composition	cell volume (experimental) [Å³]
(NPBr2)4 (P42/n, 32 atoms per cell, single crystal)	786.2
Co2SiO4 (Pnma, 28 atoms per cell, diffraction)	295.9
CsCaI3 (Pnma, Z = 4)	906
YCu5 (P6/mmm, 6 atoms per cell, diffraction)	88.57
CeRuPO (P4/nmm, 8 atoms per cell, powder)	133.8
MgSiN2 (Pna21, Z = 4, 300 K, time-of-flight neutron powder diffraction)	170.2
PrInAg2 (Fm-3m, Z = 4, diffraction)	354.1
AgGd (CsCl type, Pm-3m, 2 atoms per cell, 298 K)	48.63
CoO2 (P-3m1, Z = 1, X-ray powder diffraction)	29.19
SrWO4 (tetragonal, I41/a, Z = 4)	347
YOBr (P4/nmm, 6 atoms per cell)	121.4
ZrCo2 (Fd-3m, 24 atoms per cell, diffraction)	333.2
Sc2Mn2O7 (Fd-3m, Z = 8)	880.9
Sc (α, P63/mmc, 2 atoms per cell, 298 K)	49.95
NdZnSbO (P4/nmm, 8 atoms per cell, powder, 293 K, X-ray diffraction)	163.4
Sr11Os4O24 (C2/c, 156 atoms per cell, diffraction)	2249
NaMnBi (P4/nmm, Z = 2, neutron powder diffraction)	161.8
Mn16SiC4 (C2/m, Z = 2, 293 K, diffraction)	445.8
K2B4H4O9 (Pbcn, Z = 4, 296 K, diffraction)	814.8
Ba4Ir3O10 (P21/c, 34 atoms per cell, diffraction)	510.2
NdNi2As2 (P4/nmm, Z = 2, diffraction)	161.5
NiTe2 (melonite, cadmium iodide type, P-3m1, 3 atoms per cell)	68.81
GaCoH24C6N6F6 (P6322, Z = 2, 293 K, diffraction)	663.5
Bi2Se3 (R-3m, hexagonal axes, 15 atoms per cell)	424.4